Computed values

r²SCAN+U predicts that SrCu(OH)₄·H₂O [P2/c] has a computed band gap of 2.48 eV. HSE06+D3(BJ) gives VS2 [P63mc] (remark: doubtful) a computed band gap of 0.32 eV. rev-vdW-DF2 gives CuGeNO [Pmc2₁] a computed band gap of 1.00 eV. HSE06 gives Pb₃SeTe₂ [P3̄m1] a computed band gap of 1.03 eV. HSE06 predicts that C₁₀H₈N₄O₃S [P2₁] has a computed band gap of 4.25 eV. HSE06 gives Mg3ZnGe2O8 [Cm] a computed band gap of 4.50 eV. PBEsol+DMFT predicts that the (100) facet of thallium iron selenide (TlFeSe₂) [C2/m] (film 5.1 angstroms in thickness) has a computed band gap of 0.00 eV. Experimentally, bulk TlFeSe2 (C2/m) has a band gap of 0.68 eV (electrical conductivity vs temperature). r2SCAN gives intermetallic Ti₅Au₆Zn [Immm] a computed band gap of 0.00 eV. r2SCAN predicts that Al3Si [P2/c] has a computed band gap of 0.00 eV. HSE06 predicts that SrCoZnP [P4/nmm] has a computed band gap of 0.00 eV. HSE06 gives tantalum titanium nitride (Ta₃TiN₂) [P3m1] a computed band gap of 0.00 eV. r2SCAN gives intermetallic Mg₂LaPd [Cmcm] a computed band gap of 0.00 eV. DSH predicts that corundum-type In₂O₃ [R3̄c] (under uniaxial strain of -4.5% in the [11̄00] direction) has a computed band gap of 3.51 eV. In experiments on unstrained In2O3 (corundum (α), R-3c), the optical gap is 3.7 eV. r2SCAN predicts that intermetallic CaCuIn₂ [Cmcm] has a computed band gap of 0.00 eV. r2SCAN predicts that strontium platinum arsenide (SrPtAs) [I4₁md] has a computed band gap of 0.00 eV. Experimentally, SrPtAs (P63/mmc) has a band gap of 0 eV (a metal, no gap). HSE06 predicts that strontium cobalt niobium oxide (SrCoNbO₅) [C2/c] has a computed band gap of 2.82 eV. r²SCAN0 predicts that yttrium gallium oxide (Y₃Ga₅O₁₂) [Ia3̄d] has a computed band gap of 6.67 eV. When it is measured, the optical gap is 5.5 eV (295 K, absorption onset). r2SCAN gives strontium cerium bismuth oxide (Sr₂CeBiO₆) [P2₁/c] a computed band gap of 0.00 eV. HSE06 predicts that sodium manganese neptunium chloride (Na₂MnNpCl₈) [P2/m] has a computed band gap of 2.40 eV. HSE06 predicts that BaPm2PtO5 [P4/mbm] (remark: 4f levels left out) has a computed band gap of 3.83 eV. mBEEF predicts that magnesium hafnium platinum arsenide (MgHfPt₂As₂) [I4̄2d] has a computed band gap of 0.00 eV. HSE06+D3 predicts that GaSbS₃ [Cmc2₁] has a computed band gap of 1.42 eV. r²SCANh predicts that Ga₁₆AsN₁₅ [Im3̄m] has a computed band gap of 0.53 eV. HSE12s predicts that intermetallic MnPd₄Ni [P1̄] has a computed band gap of 0.00 eV. HSE06 gives magnesium nitride (Mg₃N₂) [Pn3̄m] a computed band gap of 2.21 eV. Experimentally, Mg3N2 (anti-bixbyite, Ia-3) has a band gap of 2.8 eV. HSE06 predicts that CaKGeBr₅ [C2/c] has a computed band gap of 4.05 eV. r2SCAN predicts that barium strontium oxide (BaSr₃O₃) [R3m] has a computed band gap of 0.59 eV. G0W0 with spin-orbit coupling gives magnesium mercury fluoride (Mg₂HgF₆) [P4₂/mnm] a computed band gap of 6.71 eV. HSE06 gives TlTeI₃ [P1] a computed band gap of 2.12 eV. PBEsol+U predicts that magnesium nickel oxide (MgNiO₂) [Pmmm] has a computed band gap of 3.77 eV. HSE06 gives barium neptunium oxide (BaNpO₃) [Pm3̄m] a computed band gap of 2.93 eV. r²SCAN+rVV10 predicts that PbSe [P4/nmm] has a computed band gap of 0.46 eV. In the lab, PbSe (Fm-3m) shows a band gap of 0.27 eV (powder, diffuse reflectance).